Simulation summary

| Crystal | Space group | System | Theory | Result | experiment |
|---|---|---|---|---|---|
| xenotime YPO4 | I41/amd | - | r²SCAN | B0 149 GPa | bulk modulus 149 GPa (zircon, 300 K, synchrotron powder XRD) |
| ScZr2Co3 | P-3m1 | - | r²SCAN | Sc 3d contribution to N(EF) in states per eV per Sc atom 0.28; Zr 4d contribution to N(EF) in states per eV per Zr atom 0.51; Co 3d contribution to N(EF) in states per eV per Co atom 0.17 | - |
| CdZnTe2 | Cm | free holes | HSE06 with spin–orbit coupling | S at carrier concentration 1e+18 cm⁻³ and T = 900 K 614 uV/K; S at carrier concentration 1e+19 cm⁻³ and T = 900 K 417 uV/K; S at carrier concentration 1e+20 cm⁻³ and T = 900 K 231 uV/K; S at carrier concentration 1e+21 cm⁻³ and T = 900 K 80 uV/K | - |
| Sc4SiCBi | Cmcm | - | r²SCAN | bare conduction-electron plasma energy Ep 2.22 eV; smallest principal Drude plasma energy ħω_p 2.14 eV; ħω of the lowest plasmon 15.16 eV; αs (opaque sample) 56 %; T_vis of a 10 nm film 29 %; width of the hyperbolic frequency range 0.00 eV | - |
| In2Ga2AsPSb2 | P2 | 2 + 2 superlattice | PBEsol | enthalpy of formation -0.13 eV atom⁻¹ | - |
| PtAlNbO6 | Pbcn | - | r²SCAN | enthalpy of formation -2.25 eV atom⁻¹ | - |
| Ca4Ru2O9(001) | P21/c | terminated by O over O and O | r²SCAN | surface relaxation Δz of the outer O atoms (relative to the slab center, outward positive) 0.24 angstrom | - |
| Tl2VI4Br2 | C2/m | - | r2SCAN+U+rVV10 | calculated min. direct gap 0.49 eV; calculated SOC-corrected band gap 0.27 eV | - |